Compound; Symmetry; Theory; Remark; Result; measured
MgBe2P2; P-3m1; DFT-HSE06; -; "κ_lat (a axis, 300 K, HSE06 BTE) 15.56 W/m-K; bb component of the lattice thermal conductivity tensor at 300 K (BTE with HSE06 force constants) 15.56 W/m-K; component of the lattice thermal conductivity tensor along c at 300 K (DFT-HSE06, BTE) 10.95 W/m-K; phonon mean free path at 50% cumulative lattice thermal conductivity at 300 K (BTE, HSE06) 17.8 nm; orientation-averaged phonon thermal conductivity at 300 K excluding phonon-isotope scattering (BTE with the HSE06 hybrid functional) 14.43 W/m-K; 4ph share of the total scattering rate of heat-carrying phonons at 300 K (HSE06 phonon BTE) 11.5 %"; -
rhombohedral LaAlO3; R-3c; DFT-HSE06; -; "κ_lat (a axis, 300 K, HSE06 BTE) 8.07 W/m-K; bb component of the lattice thermal conductivity tensor at 300 K (BTE with HSE06 force constants) 8.07 W/m-K; component of the lattice thermal conductivity tensor along c at 300 K (DFT-HSE06, BTE) 10.72 W/m-K; phonon mean free path at 50% cumulative lattice thermal conductivity at 300 K (BTE, HSE06) 3.8 nm; orientation-averaged phonon thermal conductivity at 300 K excluding phonon-isotope scattering (BTE with the HSE06 hybrid functional) 8.96 W/m-K; 4ph share of the total scattering rate of heat-carrying phonons at 300 K (HSE06 phonon BTE) 10.0 %"; thermal conductivity = 11.5 W/(m K) (295 K, dc heated bar), thermal conductivity = 0.32 W/(cm K) (single crystal, substrate at superconducting YBCO bolometer operating temperature)
Cr2 Cu1 O4; I4₁/amd; DFT-HSE06; without scattering by spins; "κ_lat (a axis, 300 K, HSE06 BTE) 7.66 W/m-K; bb component of the lattice thermal conductivity tensor at 300 K (BTE with HSE06 force constants) 7.66 W/m-K; component of the lattice thermal conductivity tensor along c at 300 K (DFT-HSE06, BTE) 6.05 W/m-K; orientation-averaged phonon thermal conductivity at 300 K excluding phonon-isotope scattering (BTE with the HSE06 hybrid functional) 7.16 W/m-K; BTE-calculated κ_latt in the direction of easiest heat flow at 300 K (DFT-HSE06) 7.66 W/m-K"; -
ordered Cd₀.₂Zn₀.₈O; P3m1; DFT-HSE06; -; "κ_lat (a axis, 300 K, HSE06 BTE) 19.19 W/m-K; bb component of the lattice thermal conductivity tensor at 300 K (BTE with HSE06 force constants) 19.19 W/m-K; component of the lattice thermal conductivity tensor along c at 300 K (DFT-HSE06, BTE) 7.85 W/m-K; phonon mean free path at 50% cumulative lattice thermal conductivity at 300 K (BTE, HSE06) 47.9 nm; orientation-averaged phonon thermal conductivity at 300 K excluding phonon-isotope scattering (BTE with the HSE06 hybrid functional) 16.48 W/m-K; 4ph share of the total scattering rate of heat-carrying phonons at 300 K (HSE06 phonon BTE) 12.2 %"; -